GW (G0W0 from PBE) run on YAgO2 (No. 194) finished: calculated bandgap energy = 4.1 eV
hybrid DFT (HSE06) run on cadmium metaarsenate (No. 162) finished: calculated bandgap energy = 3.8 eV
DFT-LDA run on LaS (P63/mmc) finished: calculated bandgap energy = 0.0 eV; vs measured: LaS (Fm-3m): band gap = 0 eV (a metal, no gap)
DFT (r2SCAN) run on ordered Ta0.5Nb0.5S2 (No. 164) finished: calculated bandgap energy = 0.0 eV
DFT (r2SCAN) run on Ba2Mn2Sn3Sb2 (No. 99) finished: calculated bandgap energy = 0.0 eV
r2SCAN+rVV10 run on KAs2F7 (No. 42) finished: calculated bandgap energy = 4.6 eV
PBEsol+D3(BJ) run on silver selenide (No. 139), -1% biaxial strain in the (001) plane finished: calculated bandgap energy = 0.0 eV; vs measured: unstrained Ag2Se (P212121): band gap = 0.2 eV (polycrystal)
AM05 run on vacancy-ordered double perovskite cesium hexachlorostannate, +1% biaxial strain in the (001) plane, other dimensions held finished: calculated bandgap energy = 2.5 eV; vs measured: unstrained Cs2SnCl6 (vacancy-ordered double perovskite, Fm-3m): band gap = 3.9 eV